Mo3SnS5Se3 [#156], uniaxial strain ε = -2% along [11-20]
functional: PBE+D3(BJ)
remark: doubtful: the gap is so narrow that the bands may be crossed or inverted
theoretical minimum vertical band gap: 0.512 eV

LiYSe2 [#166]
functional: WC
theoretical minimum vertical band gap: 2.566 eV

SnSi2O6 [#21]
functional: PBE0
theoretical minimum vertical band gap: 5.916 eV

ordered Ge0.25Si0.75 [#115], +1.2% (110) biaxial strain
functional: PBE
theoretical minimum vertical band gap: 0.661 eV

rutile SnO2 [P42/mnm], at 8 GPa
functional: HSE06@PBE
theoretical minimum vertical band gap: 3.178 eV
experimental value: SnO2 (P42/mnm) at ambient pressure: band gap = 3.6 eV (300 K, optical)

rock-salt calcium selenide, 6 GPa
functional: GW (G0W0 from PBE)
theoretical minimum vertical band gap: 4.362 eV
experimental value: CaSe (Fm-3m) at ambient pressure: smallest direct gap = 4.9 eV

CaMg2N2 [P-3m1]
functional: LDA
theoretical minimum vertical band gap: 2.192 eV
experimental value: band gap = 3.2 eV (trigonal P-3m1, powder, 300 K, diffuse reflectance)

In6TeS2Se3, two-dimensional structure
functional: LDA
theoretical minimum vertical band gap: 1.387 eV

zinc-blende CdTe [F-43m]
functional: PBEsol+D3(BJ)
theoretical minimum vertical band gap: 0.757 eV
experimental value: band gap = 1.5 eV (zinc blende)

ordered Si0.5Ge0.25Sn0.25 [#115]
functional: WC
remark: doubtful: the gap is so narrow that the bands may be crossed or inverted
theoretical minimum vertical band gap: 0.181 eV

gallium nitride [#194], 1.5 GPa
functional: rVV10
theoretical minimum vertical band gap: 1.420 eV
experimental value: GaN (2H, P63mc) at ambient pressure: band gap = 3.44 eV (direct)

CaMg2PBi [#156]
functional: GW (G0W0 from PBE)
theoretical minimum vertical band gap: 1.177 eV

boron nitride [#216], +1% (111) biaxial strain
functional: r²SCAN
theoretical minimum vertical band gap: 9.312 eV
experimental value: BN (hexagonal (layered), P63/mmc): smallest direct gap = 6.42 eV (film, 300 K, photocurrent excitation spectroscopy)

3C-gallium phosphide
functional: MS2
theoretical minimum vertical band gap: 2.265 eV
experimental value: smallest direct gap = 2.88 eV (0 K)

chalcopyrite copper gallium diselenide [#122]
functional: r²SCAN
theoretical minimum vertical band gap: 0.560 eV
experimental value: band gap = 1.7 eV (chalcopyrite, 298 K)

O3-NaRhO2
functional: PBEsol
remark: doubtful
theoretical minimum vertical band gap: 1.360 eV
experimental value: band gap = 1.8 eV (298 K, UV-vis diffuse reflectance)

AlBNAs [#160], 2 GPa
functional: HSE06
theoretical minimum vertical band gap: 1.521 eV

SrAl2ZrO6 [#123]
functional: PBEsol
theoretical minimum vertical band gap: 2.310 eV

antifluorite potassium telluride, uniaxial strain ε = -1% along [001]
functional: HSE06@PBE
theoretical minimum vertical band gap: 2.904 eV

T2-MgAl2C2 [P-3m1], +1.6% biaxial strain in the (11-20) plane
functional: GW (G0W0 from PBE)
theoretical minimum vertical band gap: 3.601 eV

manganese phosphorus trisulfide [#12], +1% (001) biaxial strain
functional: vdW-DF
theoretical minimum vertical band gap: 1.248 eV
experimental value: unstrained MnPS3 (C2/m): band gap = 3.0 eV

ordered PbTe0.5S0.5 [#166], (11-20) slab, film 8.7 angstroms in thickness
functional: HSEsol
theoretical minimum vertical band gap: 1.660 eV

Ga2AlSb3 [#8]
functional: WC
theoretical minimum vertical band gap: 0.194 eV

rock-salt NaF [Fm-3m], +1% biaxial strain in the (001) plane
functional: PBEsol
theoretical minimum vertical band gap: 6.037 eV
experimental value: unstrained NaF (rock-salt, Fm-3m): band gap = 12.0 eV (approximate)